DFT results

Ga3TiZn3 (space group No. 166); r2SCAN; position of the reflectivity dip: 750 nm; R_min at the reflectivity dip: 50 %
ilmenite NaNbO3; HSE06; calculated direct band gap: 5.66 eV [experiment: NaNbO3 (Pbcm): smallest direct gap 4.45 eV (295 K, spectroscopic ellipsometry)]
BaTaO3 (space group Pm-3m); r2SCAN; total DOS at the Fermi energy calculated with SOC: 0.23 per eV per atom
Ga6AlN3As4 (space group Imm2), +3.38% shear strain between [010] and [001]; MACE-MPA-0 (machine-learned potential); elastic strain energy: 2.583 meV atom⁻¹; stress in shear: 1.368 GPa
F3MnO (space group No. 15); r2SCAN+U+rVV10 (remark: has imaginary modes); phonon ω_min (imaginary modes negative): -70 cm⁻¹
Li3NpPu2S6 (space group No. 12); r2SCAN; enthalpy of formation: -1.91 eV atom⁻¹
Ge3Sn2 (space group No. 80), neutral germanium-on-tin antisite (Ge_Sn), 30-atom cell, Sn-rich; HSE06 (remark: doubtful: it includes the strain energy of another functional's geometry); ΔEf: -0.08 eV
BaRhNbO6 (space group C2); r2SCAN; single-crystal elastic constant C11: 98.2 GPa; single-crystal elastic constant C12: 36.9 GPa; single-crystal elastic constant C13: 56.9 GPa; single-crystal elastic constant C22: 155 GPa; single-crystal elastic constant C23: 85.6 GPa; single-crystal elastic constant C33: 145 GPa
Ba2BiH (space group No. 129); PET-OMat-S (machine-learned potential); wavenumber of the lowest-lying optical phonon at the Brillouin zone centre (negative if imaginary): 38.07 cm⁻¹
Au3Si2Y (space group No. 12); r2SCAN; spectral reflectance R(λ) at 450 nm: 48 %; spectral reflectance R(λ) at 550 nm: 52 %; spectral reflectance R(λ) at 633 nm: 55 %; spectral reflectance R(λ) at 650 nm: 55 %
AuGa on top of AlN(000-1); r2SCAN; interface energy per unit area: 1.73 J m-2
Cd3Hg2Se5 (space group No. 160), +1% biaxial strain in the (10-10) plane; PBEsol; wavenumber of the lowest-lying optical phonon at the Brillouin zone centre (negative if imaginary): 18.40 cm⁻¹
CuInNi2 (space group No. 139); r2SCAN; calculated E_gap: 0.00 eV
Ca4BiSbN (space group I4mm); r2SCAN+rVV10; real part of the dielectric function at 633 nm: 3.8; ε2 at 633 nm: 0.28
o-HfO2 (space group No. 29), yttrium-yttrium pair (Y_Hf–Y_Hf); r2SCAN; Eb (positive means attraction) for (Y_Hf–Y_Hf) (q = 0) from Y_Hf (q = 0) + Y_Hf (q = 0): 0.01 eV; Eb (positive means attraction) for (Y_Hf–Y_Hf) (q = -2) from Y_Hf (q = -1) + Y_Hf (q = -1): -0.14 eV
B2CuLa2N2Rh (space group No. 115); PET-OMat-S (machine-learned potential); incompressibility: 148 GPa
NbO4V (space group No. 12); r2SCAN+U; nearest-neighbour Nb–O distance: 1.80 Å; nearest-neighbour V–O distance: 1.93 Å
CdBeTe2 (space group I-42d), Cd on Te's site; HSE06; (-1/-2) charge transition level above the VBM: 2.37 eV; (-1/-2) charge transition level below the CBM: 0.36 eV
Sr2PtAgSn2 (space group Pmc21); r2SCAN; position of the reflectivity dip: 610 nm; R_min at the reflectivity dip: 36 %
O3-NaO2Sc, at 300 K; r2SCAN; lattice thermal conductivity: 13 W m⁻¹ K⁻¹; lattice thermal conductivity without isotope scattering: 13 W m⁻¹ K⁻¹; κ_lat (grain size 100 nm): 9.5 W m⁻¹ K⁻¹; lattice thermal diffusivity (D_lat): 4.4 mm²/s; isochoric volumetric heat capacity: 2.85 MJ/(m³ K); anharmonic phonon linewidth as a percentage of phonon frequency (weighted by heat capacity): 1.7
Ba3O9ScSn2 (space group No. 164); HSE06; max. abs. magnetic moment per O atom (within atomic spheres): 0.14 Bohr magnetons
LuAlSi2O7 (space group C2); HSE06+BSE (remark: doubtful); EB of the lowest-lying direct exciton: 1.364 eV; n(589 nm) with excitonic effects: 1.823
In2PdTi3 (space group No. 123); r2SCAN; volume scaling exponent of the magnetic moment: 1.15; bulk modulus B: 110 GPa
Ti9C2O4 (space group P-3c1); r2SCAN; volume per atom: 11.3 Å3/atom